Calculations on V₂PtTe₆ [C2/m, #12] with r²SCAN+rVV10 yield a largest magnetic moment from the spin density integrated over an atomic sphere of 0.63 Bohr magnetons.
With r²SCAN, we obtain for Zn₃Ni₂Sr [Cmcm, #63] a ΔHf of -0.27 eV/atom.
Calculations on GaFeMnTa [F4̄3m, #216] with r²SCAN yield a d ln μ/d ln V of the magnetic moment μ of 0.99 and a B of 154 GPa.
Calculations on Mg6In5 [Cmmm] with r²SCAN yield a mean Mg Bader volume of 9.4 Å³ and a mean In Bader volume of 41.2 Å³.
With r²SCAN, we obtain for GaNa₂BSe₄ [I4̄, #82] an E_above_hull of 39 meV atom⁻¹, a cohesive energy Ec of 3.47 eV/atom and a volumetric mass density of 3.98 g cm⁻³.
Calculations on Cu₃V [Fm3̄m, #225] with PET-OMat-S (machine-learned potential) yield a cell volume per atom of 12.2 Å^3/atom.
With PBEsol+D3(BJ), we obtain for the neutral point defect V_{Mg} (site 3 of 3) in SnMg₃SrN₄ [Cm, #8] (27-atom simulation cell) a calculated largest gap near EF of 0.743 eV and a calculated energy of the lowest unoccupied state relative to the highest occupied state of 0.000 eV.
Calculations on C₄H₆Cl₂CuN₂O₂ [Pc, #7] with r²SCAN+rVV10 yield an electron effective mass at 5° from the a axis of 24 mₑ.
Calculations on Sn₂PbZnP₃Sb [P1, #1] ((100)-plane biaxial strain: +0.5%) with GGA-PBEsol yield a cell volume per atom of 26.8 Å^3/atom.
Calculations on Cs2LiCrH6 [P-3m1] with r²SCAN shifted to the HSE06 gap yield a refractive index at 589 nm (E ⊥ c) of 1.74 and a refractive index nc at 589 nm of 1.76.
Calculations on SnMn₃C [Pm3̄m, #221] with r²SCAN yield a pressure derivative of the highest mode frequency of 8.8 cm-1/GPa, a −∂ln ν/∂ln V for the topmost phonon mode of 1.50, a γ_min for phonon modes with ω ≥ 50 cm-1 of 1.09 and a B0 of 94 GPa.
Calculations on Zn₂IrLa [R3m, #160] with r²SCAN yield a cell volume per atom of 20.8 Å^3/atom.
Calculations on CsGeO6Br [P312] (on the lattice of CsGeO6I) with r²SCAN yield a bulk modulus of 49 GPa.
With r²SCAN, we obtain for Al₃Ag₂Eu [P6/mmm, #191] a mean Eu Bader volume of 20.2 Å³, a mean Ag Bader volume of 24.0 Å³ and a mean Al Bader volume of 16.4 Å³.
Calculations on Fm-3m YSe(100) on F-43m ZnS(110) with r²SCAN+rVV10 (remark: this method failed a lab check: work of separation) yield a W_sep of 0.80 J m⁻².
With r²SCAN+rVV10 and r²SCAN, we obtain for wurtz-kesterite SnCdAg₂S₄ (remark: signs depend on the cell's orientation) a piezoelectric coefficient e31 of 0.02 C/m², a piezoelectric coefficient e32 of -0.03 C/m², a piezoelectric coefficient e33 of 0.00 C/m² and a piezoelectric coefficient e35 of -0.21 C/m².
With HSE06+SOC, we obtain for electrons as charge carriers in KAl₂(PO₄)₂F·4H₂O [Pba2, #32] a thermopower S with 1e+18 carriers/cm³ at 300 K of -416 uV/K, a thermopower S with 1e+19 carriers/cm³ at 300 K of -224 uV/K and a thermopower S with 1e+20 carriers/cm³ at 300 K of -73 uV/K.
With HSE, we obtain for Li7NbO6 [P1] a cell volume per atom of 8.9 Å^3/atom.
Calculations on Mn₄MgO₈ [Pm, #6] with r²SCAN+U yield a ΔE to next VB (same spin) of 0.06 eV.
With r²SCAN+U, we obtain for NbUSrO₆ [P3̄1c, #163] an n-type DOS effective mass of 14 mₑ, a Nc at 300 K of 1.2e+21 per cm³, an energy separation to the next conduction band of the same spin of 0.00 eV, an exchange splitting between the conduction band minima of the two spin channels of 0.23 eV, a density-of-states mass md* for holes of 30 mₑ and a 300 K effective density of valence-band states NV of 4.1e+21 per cm³.
As measured, NaClO3 (P213) has a formation enthalpy of -365.8 kJ/mol (298.15 K, National Bureau of Standards evaluation of thermochemical measurements). With rVV10, we obtain for NaClO3 [P213] a ΔHf of -0.76 eV/atom.
Calculations on strontium tin oxide [Imma, #74] ([010], [100] shear strain component = +2.25%) with GGA-PBEsol yield a lowest zone-centre optic mode frequency (negative when imaginary) of 75.70 cm-1, an ε∞ (isotropic average) of 4.474 and a polarization-averaged long-wavelength refractive index of 2.115.
With r²SCAN with HSE06 band edges, we obtain for the point defect Si_{Ga} in Ga₂SrAs₂O₇ [R32, #155] (defect formation energy minimized over growth conditions) (remark: further charges may be stable; The perfect crystal gains by a distortion that a defect or a carrier set off in another calculation, so it is probably unstable at 0 K, and these numbers are for the undistorted form) a defect formation energy ΔHD,q (q = +1, EF = EV) of -2.21 eV.
Calculations on ScRh2CuB [P4/mmm] with HSE yield a lowest zone-centre optic mode frequency (negative when imaginary) of 67.89 cm-1.
Calculations on the point defect F_{O} (5-fold site) in Cu₂La₂O₅ [Cm, #8] (site fraction 1/20) with GGA-PBEsol yield a DOS near EF (about ±0.4 eV) of 0.396 states/eV per atom, a spin polarisation in the vicinity of the Fermi level of -17.64 %, a total spin magnetic moment of the cell of 1.763 Bohr magnetons and a largest on-site spin moment of 0.303 Bohr magnetons.
With r²SCAN with hybrid band edges, we obtain for an a-Al₀.₇Ta₀.₃O₁.₈/4H-SiC stack (remark: a learned potential made the glass) a valence band offset (VBO, barrier for holes) of 2.891 eV.
Calculations on ZrNaKCl₆ [P3̄1c, #163] with r²SCAN+rVV10 shifted to the HSE06 gap yield a refractive index extrapolated to infinite wavelength of 1.70, an electronic contribution to the dielectric constant of 2.91, an optical constant n at 589 nm of 1.74, a long-wavelength birefringence of 0.002, a birefringence Δn at 589 nm of 0.002 and an Abbe's number of 28.
Calculations on Gd₄CeP₅ [C2/m, #12] with r²SCAN yield a net spin moment of 0.00 μB/atom.
Calculations on the neutral point defect V_{Ga} in yttrium gallium garnet (YGG) (24d site (0.38, 0, 0.25), Ga-rich conditions) with r²SCAN yield a formation energy without structural relaxation of 10.01 eV and a change in total magnetic moment of 1 Bohr magnetons.
In experiments on GaN (P63mc), the defect level below the conduction band is 48 meV (for S, donor, ion-implanted) and the defect level below the conduction band is 48 meV, or 0.048 eV (for S, donor, S-implanted and annealed, uncertainty 10 meV, temperature-dependent Hall). With r²SCAN with HSE06 band edges, we obtain for the point defect S_{N} in gallium mononitride (remark: further charges may be stable) an ε(+/0) − Ev of 3.17 eV and an Ec − ε(+/0) of 0.03 eV.
Calculations on GeOSe [C2, #5] with r²SCAN+rVV10 yield a cell volume per atom of 22.1 Å^3/atom.
Calculations on Ta₆YC₃S₆ [C2/m, #12] with r²SCAN yield a wavelength of the reflectance dip of 500 nm and a reflectance R(λ_dip) of 31 %.